Computed values

Q: What does DFT-r2SCAN give for Ru4V3Sc in P4/mmm?
A: The local magnetic moment on Ru is -0.12 μB.

Task: estimate the DFT-r2SCAN result for Y2Ni4RuGe3 in P-4m2.
Answer: local magnetic moment on Y -0.03 μB and local magnetic moment on Ru 1.15 μB

Task: estimate the DFT-r2SCAN result for Y5Ge3S in P6_3/mcm.
Answer: local magnetic moment on Ge -0.04 μB

Q: What does r²SCAN+rVV10 give for CuFr2BrCl3 in I4mm?
A: The local magnetic moment on Cu is 0.57 μB and the local magnetic moment on Br is 0.08 μB.

Q: What does DFT-r2SCAN give for SrPuN2 in P63/mmc?
A: The local magnetic moment on Pu is 3.77 μB and the local magnetic moment on N is -0.20 μB.

Q: What does r²SCAN+U give for NpCoBaO5 in C2/c?
A: The local magnetic moment on Co is 2.47 μB and the local magnetic moment on Np is 1.11 μB.

Task: estimate the DFT-r2SCAN result for RhCdTeO6 in P-31c.
Answer: local magnetic moment on Rh 0.49 μB

Q: What does r²SCAN+U give for MnAgLi2Cl6 in P1?
A: The local magnetic moment on Ag is -0.27 μB and the local magnetic moment on Mn is 4.25 μB.

Q: What does DFT-r2SCAN give for IrCaRb2O6 in Fm-3m?
A: The local magnetic moment on Ir is 0.31 μB and the local magnetic moment on O is 0.05 μB.

Q: What does DFT-r2SCAN give for ZrYGe in I4/mmm?
A: The local magnetic moment on Y is 0.19 μB, the local magnetic moment on Zr is 0.18 μB and the local magnetic moment on Ge is -0.04 μB.

Task: estimate the r²SCAN+rVV10 result for Eu2Sr2SbAsO in I4mm.
Answer: local magnetic moment on Eu 6.63 μB, local magnetic moment on Sb -0.05 μB, local magnetic moment on As -0.06 μB and local magnetic moment on O -0.08 μB

Task: estimate the DFT-r2SCAN result for Ni8Co3Fe in P-31m.
Answer: local magnetic moment on Fe 3.10 μB

Q: What does DFT-r2SCAN give for Al4PuCe in F-43m?
A: The local magnetic moment on Ce is 0.87 μB and the local magnetic moment on Pu is 5.25 μB.

Task: estimate the DFT-r2SCAN result for ordered Cs0.5Li0.5PuF4 in P2/m.
Answer: local magnetic moment on Pu 4.41 μB

Q: What does DFT-r2SCAN give for CuCa2N2 in I4/mmm?
A: The local magnetic moment on Cu is 0.27 μB and the local magnetic moment on N is 0.26 μB.

Q: What does DFT-r2SCAN give for UCoS3 in Pnma?
A: The local magnetic moment on Co is 1.12 μB and the local magnetic moment on U is 1.85 μB.

Q: What does DFT-r2SCAN give for YCoSb in Pnma?
A: The local magnetic moment on Y is -0.12 μB, the local magnetic moment on Co is 1.33 μB and the local magnetic moment on Sb is 0.04 μB.

Task: estimate the r²SCAN+U result for PuH2CP2O6 in C2/m.
Answer: local magnetic moment on Pu 3.62 μB

Task: estimate the DFT-r2SCAN result for Sn3Pt12W in P4/mmm.
Answer: local magnetic moment on W 0.63 μB

Q: What does DFT-r2SCAN give for NiFe in C2/m?
A: The local magnetic moment on Fe is 2.94 μB and the local magnetic moment on Ni is 0.78 μB.
As measured, Fe0.5Ni0.5 (alloy, Fm-3m) has an ordered moment of 2.6 μB (for Fe, neutron diffraction and magnetometry). As measured, NiFe (alloy, Fm-3m) has an ordered moment of 0.6 μB (for Ni, neutron diffuse scattering).

Q: What does DFT-r2SCAN give for Pt5Fe in P-62m?
A: The local magnetic moment on Fe is 3.55 μB.

Task: estimate the DFT-r2SCAN result for Zr2CoLaN4 in Cmcm.
Answer: local magnetic moment on Zr 0.00 μB

Task: estimate the DFT-r2SCAN result for IrRhCo2Se8 in P2/m.
Answer: local magnetic moment on Co 1.64 μB, local magnetic moment on Rh 0.12 μB and local magnetic moment on Ir 0.07 μB

Q: What does r²SCAN+rVV10 give for PuRbBrCl3 in C2/m?
A: The local magnetic moment on Pu is 4.69 μB.

Task: estimate the DFT-r2SCAN result for CmCoH6 in R-3m.
Answer: local magnetic moment on Cm 6.47 μB and local magnetic moment on Co 0.09 μB

Q: What does DFT-r2SCAN give for IrFe7 in I4/mmm?
A: The local magnetic moment on Ir is 0.74 μB.

Task: estimate the r²SCAN+U+rVV10 result for C10H20MnO12 in P-1.
Answer: local magnetic moment on Mn 4.28 μB

Task: estimate the r²SCAN+U result for CrVW2O8 in Cmmm.
Answer: local magnetic moment on Cr 2.47 μB, local magnetic moment on V 1.55 μB and local magnetic moment on W 0.50 μB

Task: estimate the r²SCAN+U result for PuBaTlCl6 in Cc.
Answer: local magnetic moment on Pu 4.72 μB

Task: estimate the DFT-r2SCAN result for NpB2 in P6/mmm.
Answer: local magnetic moment on Np 2.63 μB and local magnetic moment on B -0.05 μB

Task: estimate the r²SCAN+U result for MnZnMg30O32 in P4/mmm.
Answer: local magnetic moment on Mn 4.19 μB

Q: What does DFT-r2SCAN give for PtCoFe2 in I4/mmm?
A: The local magnetic moment on Fe is 3.20 μB, the local magnetic moment on Co is 1.93 μB and the local magnetic moment on Pt is 0.44 μB.